Tables give the first ionization potential of holmium (Ho) as 6.02 eV. In the gas phase, erbium (Er) has a first ionization potential of 6.11 eV as a free atom. The first ionization potential of thulium (Tm) is 6.18 eV. Ytterbium (Yb)'s first ionization potential is 6.25 eV. The first ionization potential of lutetium (Lu) is 5.43 eV. What is the first ionization potential of hafnium (Hf)? It is 6.83 eV.